Calculated properties

Task: estimate the r2SCAN result for Sc3Co2Zn (P4/mmm).
Answer: log moment slope with log volume 1.53 and hydrostatic bulk modulus 90.4 GPa

Q: What does r2SCAN give for Pb(SH)2 (Pm)?
A: The volume is 21.2 Å³/atom.

Q: What does HSE06 give for RbAuI2Br (C2/m)?
A: The computed least direct gap is 0.74 eV, the computed band gap with spin-orbit coupling is 0.60 eV and the computed least direct gap with spin-orbit coupling is 0.70 eV.

Q: What does r²SCAN+rVV10 give for Sr3In2As4 (C2/m)?
A: The hole mass (along b) is 0.19 m_e, the hole mass (at 6° from a) is 0.67 m_e and the hole mass (at 6° from the normal to the ab plane) is 7.6 m_e.

Task: estimate the r²SCAN+U result for NiRhTeO6 (P42nm).
Answer: mean electron effective mass 6.00 m_e

Q: What does r2SCAN give for YInF6 (Fm-3m) (remark: has imaginary modes; without LO-TO splitting)?
A: The highest zone-center phonon frequency is 618 cm-1.

Q: What does OFR2 give for rhombohedral Bi2Se3?
A: The lattice constant a is 4.127 Å and the lattice constant c is 29.168 Å.
In experiments on it, a = 4.14, c = 28.701 Å (rhombohedral, 300 K, hexagonal setting, powder XRD).

Task: estimate the r²SCAN+rVV10 result for Ba2GaSiP (P21/m).
Answer: elastic constant (C46) -4.1 GPa

Q: What does r2SCAN give for Y5AgSi2 (I4/mcm)?
A: The field gradient Vzz (Ag) is -6.06 ×10²¹ V/m², the field gradient's asymmetry (Ag) is 0.00, the field gradient Vzz (Si) is 2.77 ×10²¹ V/m² and the field gradient's asymmetry (Si) is 0.48.

Task: estimate the HSE06 + spin-orbit coupling result for BeGeP2 (I-42d).
Answer: undoped Seebeck coefficient (900 K) 105 μV/K

Task: estimate the r2SCAN result for PtGeTe (P213).
Answer: bulk over shear modulus 1.63, longitudinal sound speed 4.58 km/s, transverse sound speed 2.66 km/s, mean sound speed 2.95 km/s, Debye temperature 319 K and minimum lattice thermal conductivity 0.73 W/(m K)

Task: estimate the PET-OMAD-S (machine-learned potential) result for Ga2B2As3Sb (Cm).
Answer: bulk modulus 84 GPa

Q: What does r²SCAN+rVV10 give for the (001) surface of CaIr2GaAl (P4/nmm)?
A: The work function is 2.95 eV.

Task: estimate the r²SCAN+rVV10 result for the cubic LaSb(100)/hexagonal Cr2AlC(0001) interface.
Answer: work of separation 2.53 J/m², shortest distance across 2.61 Å and contact potential -0.906 eV

Task: estimate the r2SCAN result for MgHf2Au3 (P4/mmm) (at 7.5 gigapascals).
Answer: lattice constant a 3.099 Å, lattice constant c 11.03 Å, density 15.25 g/cm³, mean distance to the nearest neighbour 2.838 Å, shortest distance from Au to its first shell of neighbours 2.776 Å and longest distance from Au to its first shell of neighbours 3.099 Å

Q: What does r2SCAN give for CaMg8Cu4 (I4/mmm)?
A: The electrons outside the atoms per formula unit is 0.03.

Q: What does BLYP+D3(BJ) give for SrCaNI (R3m) (lattice fixed to that of SrCaNBr)?
A: The computed smallest direct gap is 2.100 eV.

Q: What does optB88-vdW give for Au3Cd (Pm-3m) (remark: doubtful)?
A: The mean Fermi velocity is 11.29 10⁵ m/s.

Task: estimate the r²SCAN+rVV10 result for Ba2PdGe (R3m).
Answer: layer spacing in the crystal 8.80 Å and shortest contact between layers 5.30 Å

Q: What does PBEsol give for KAlSiO4 (I-4)?
A: The bulk modulus is 55 GPa.
As measured, KAlSiO4 (P63) has a bulk modulus of 58.6 GPa (powder, synchrotron X-ray diffraction to 6.1 GPa at room temperature).

Q: What does r²SCAN+rVV10 give for V5Pd (Cmmm) (-0.75% uniaxial strain along [001])?
A: The volume is 13.3 Å³/atom.

Q: What does r2SCAN give for LaAg2Ga2 (P4/nmm)?
A: The formation energy is -0.42 eV/atom.

Q: What does HSE06 give for S_N in AlN (remark: shallow levels aren't counted)?
A: The highest stable charge is 1 e and the lowest stable charge is 0 e.

Task: estimate the r2SCAN result for TiCoPtGa (F-43m).
Answer: net magnetic moment 0.50 μB/atom

Task: estimate the HSE06 result for Bi_i in BiSbTe3 (P2/m).
Answer: transition level above valence band (+3/+1) 0.55 eV and transition level below conduction band (+3/+1) 0.10 eV

Q: What does r2SCAN give for LiSr4Si4N8F (P4nc) (300 K)?
A: The lattice thermal conductivity is 5.6 W/(m K), the isotopically pure lattice thermal conductivity is 5.6 W/(m K), the lattice thermal conductivity in 100 nm grains is 3.5 W/(m K), the lattice thermal diffusivity is 2.6 mm²/s, the isochoric heat capacity is 2.18 MJ/(m³ K) and the heat capacity weighted anharmonic linewidth percent of frequency is 2.1.

Q: What does r²SCAN shifted to the HSE06 gap give for KHgBe2F8 (C2/m)?
A: The refractive index at long wavelengths is 1.92, the electronic permittivity is 3.70, the refractive index at 589 nm is 1.18, the birefringence at long wavelengths is 0.122, the birefringence at 589 nm is 0.894 and the onset of direct absorption at 1 per μm is 1.16 eV.

Task: estimate the r2SCAN result for UFe2Si2 (I4/mmm).
Answer: mean interband ε2 from 800 to 2500 nm 32

Task: estimate the r²SCAN+rVV10 with HSE06 band edges result for the Ni(111)/BaO-terminated cubic perovskite-structured BaSnO3(001) interface.
Answer: electron barrier -0.07 eV

Task: estimate the r2SCAN result for Ca2Ir2Zn3Ga (Cm).
Answer: electrons per atom (filled shells, Ga 4p) 2.6 and band centre from the Fermi level (filled shells, Ga 4p) -3.13 eV

Task: estimate the HSE06 + spin-orbit coupling result for electrons in the conduction band of NaCl-type KBr.
Answer: highest power factor over relaxation time (300 K) 2.5 ×10¹⁰ W/(m K² s), highest power factor over relaxation time (600 K) 7.1 ×10¹⁰ W/(m K² s) and highest power factor over relaxation time (900 K) 13 ×10¹⁰ W/(m K² s)

Task: estimate the r2SCAN result for AlInGa2N2As2 (Pm) ((001) in-plane biaxial strain of +4.5%, no out-of-plane cell relaxation).
Answer: lowest optical phonon at the zone centre (negative if imaginary) 85.09 cm⁻¹